First-principles data

compound	space group	system	functional	remark	result	experimental value
monoclinic V2Rh3Cu	P2/m, no. 10	-	r2SCAN	-	volume 13.3 Å³ per atom	-
orthorhombic NaTmGeO4	Pnma, no. 62	-	r2SCAN	-	nearest neighbours (Ge–O) 1.73 Å; nearest neighbours (Tm–O) 2.17 Å; nearest neighbours (Na–O) 2.34 Å	-
triclinic H3CdSBr3	P1, no. 1	-	B1WC	-	theoretical smallest direct gap 3.478 eV	-
hexagonal Li2VO2F	P6_3/mmc, no. 194	-	r2SCAN+U	-	shear modulus 100 GPa; Young's modulus 233 GPa	-
Pt3Sr/HfO2 gate stack	-	-	r2SCAN with HSE06 band edges	a learned potential made the glass; doubtful	hole barrier 3.996 eV	-
1L-WTe2/1L-WSeTe	-	-	r2SCAN+rVV10	-	binding energy 17.4 meV/Å²; spacing 3.92 Å; interface dipole 0.0364 eV	-
tetragonal LaNiGe3	I4mm, no. 107	-	r2SCAN	metallic, and in good metals electrons carry most of the heat	electronic thermal conductivity by Wiedemann Franz at 300 K 49 W/(m K); bulk over shear modulus 1.89; longitudinal sound speed 4.79 km/s; transverse sound speed 2.67 km/s; mean sound speed 2.97 km/s; Debye temperature 332 K; minimum lattice thermal conductivity 0.80 W/(m K)	-
Sr2CuReN4	P21/m	-	r2SCAN	-	energy above hull 0.0 meV/atom; cohesive energy 5.05 eV/atom; density 6.51 g/cm³; formation energy with spin-orbit coupling -0.768 eV/atom	-
monoclinic TlIn3S5	P2_1/m, no. 11	-	r2SCAN	-	volume 24.6 Å³ per atom	TlIn3S5 (C2/m): volume = 23.56 Å³/atom (diffraction)
orthorhombic Ca2PN3	Cmce, no. 64	-	r2SCAN	-	electron Frohlich coupling 1.65; electron polaron binding 119 meV; electron polaron mass 0.83 m_e; hole Frohlich coupling 2.45; hole polaron binding 177 meV; mean longitudinal polar phonon 70 meV	-
BaSn3S4	Pm	-	r2SCAN and r2SCAN+rVV10	signs depend on the cell's orientation	ions' part of the Pockels coefficient (r33) 8.90 pm/V; ions' part of the Pockels coefficient (r62) -3.86 pm/V; ions' part of the Pockels coefficient (r23) -4.17 pm/V; ions' part of the Pockels coefficient (r42) -1.56 pm/V; ions' part of the Pockels coefficient (r11) -1.45 pm/V; ions' part of the Pockels coefficient (r31) -2.23 pm/V	-
hexagonal Ho5Si3C	P6_3/mcm, no. 193	-	r2SCAN	-	density 7.87 g/cm³	-
monoclinic KHgSbS3 (11-3)	C2/c, no. 15	half a plane of K termination above S, from the bulk band edges	HSE06	-	surface ionization energy 5.23 eV	-
ZnSbS3	C2/m	-	HSE06+D3(BJ)	doubtful: it relaxed to a cell whose proportions differ from the given one's by over 8%	lowest optical phonon at the zone centre (negative if imaginary) 32.52 cm⁻¹	-
hexagonal YPdAl	P-62m, no. 189	-	r2SCAN	-	superconducting temperature at other mu star (0.10) 1.8 K; superconducting temperature at other mu star (0.16) 0.53 K	-
Ir2WO6	P42/mnm	(110) surface	r2SCAN	-	work function 5.43 eV	-
orthorhombic CaAu2SnS4	I222, no. 23	-	r2SCAN with spin–orbit coupling	-	undoped conductivity over relaxation time (900 K) 0.0011 ×10¹⁸ per Ω m s	-
RbTlTiO3	Cmcm	-	HSE06	-	theoretical least direct gap 4.24 eV	-
monoclinic CdMnO2Cl	P2_1/m, no. 11	-	HSE06	-	theoretical least direct gap 3.21 eV	-
BaMgF4	Cmc21	F vacancy, site 4a at 0 0.48 0.35	r2SCAN with HSE06 band edges	-	emission width at 300 K (hole capture at charge 0) 0.81 eV	-
double perovskite Ca2ScSbO6	-	-	HSE06	-	lattice thermal conductivity along a at 300 K by the Boltzmann equation in HSE06 6.53 W/(m K); lattice thermal conductivity along b at 300 K by the Boltzmann equation in HSE06 6.48 W/(m K); lattice thermal conductivity along c at 300 K by the Boltzmann equation in HSE06 6.87 W/(m K); free path beyond which half of the heat is carried at 300 K by the Boltzmann equation in HSE06 41.1 nm; mean lattice thermal conductivity with one isotope of each element at 300 K by the Boltzmann equation in HSE06 6.72 W/(m K); share of the heat-carrying phonons' scattering that is by four-phonon collisions at 300 K by the Boltzmann equation in HSE06 9.2 %	-
hexagonal VP(10-10) on a tetragonal Ca2ZnN2(110) substrate	-	-	r2SCAN+rVV10 with HSE06 band edges	this method failed a lab check: a barrier's change between two metals on one substrate	electron barrier 0.227 eV; hole barrier 1.37 eV	-
monoclinic SnGe4	C2/m, no. 12	point defect Sb(Sn), substitution level 1/6	r2SCAN-L	-	density of states within about 0.4 eV of the Fermi level 0.205 states/eV per atom	-
cuprite Cu2O(110) deposited on tetragonal CdZnTe2(001) [zincblende (100)]	-	-	r2SCAN+rVV10	-	shortest distance across 1.94 Å	-
monoclinic C7H6AgN5	P2_1/c, no. 14	-	r2SCAN+rVV10	-	elastic constant (C46) 0.0 GPa	-
AgZnF5	P-1	-	r2SCAN	-	electron mass (at 20° from [11−1]) 1.6 m_e; electron mass (at 15° from [101]) 4.5 m_e; electron mass (at 21° from [011]) 12 m_e	-
rhombohedral SrMg2P2O8	R-3, no. 148	-	r2SCAN+D4	-	lowest optical phonon at the zone centre (negative if imaginary) 92.08 cm⁻¹; mean electronic relative permittivity 2.750; long-wavelength refractive index (mean over directions) 1.658; birefringence (extraordinary less ordinary index) -0.002	-
Sc3RhNi2	P4/mmm	-	PBEsol	-	bulk modulus 129 GPa	-
amorphous Hf0.3333O0.6667	-	vanadium on the hafnium site, averaged over sites, EF = E_VBM, chemical potentials from bcc V and hcp Hf	r2SCAN	the same calculation in HSE06 failed its lab check; a learned potential made the glass	formation energy (charge +1) 2.38 eV; formation energy (charge 0) 3.91 eV; formation energy (charge -1) 6.20 eV; formation energy (charge -2) 9.82 eV	-
monoclinic Y2IrSi2 (010)	C2/m, no. 12	Y2IrSi2 termination above Y2IrSi2	r2SCAN	-	outer atoms move out from slab middle (Y) -0.01 Å; outer atoms move out from slab middle (Ir) -0.23 Å; outer atoms move out from slab middle (Si) 0.05 Å	-
orthorhombic Sb2Te3	Fdd2, no. 43	-	LDA	doubtful: it includes the strain energy of another functional's geometry	energy of formation 0.01 eV per atom	Sb2Te3 (R-3m): formation enthalpy = -56.49 kJ/mol (273 K, metal solution calorimetry)
HgIn4P4S	R3m	Ni on In's site, site 3a at 0 0 0.4, in the growth that favours it most	r2SCAN+rVV10 with HSE06 band edges	-	formation energy with Fermi level at valence band top (charge +1) 2.21 eV; formation energy with Fermi level at valence band top (charge 0) 2.39 eV; formation energy with Fermi level at valence band top (charge -1) 2.96 eV; formation energy with Fermi level at valence band top (charge -2) 4.23 eV; formation energy with Fermi level at valence band top (charge -3) 6.12 eV	-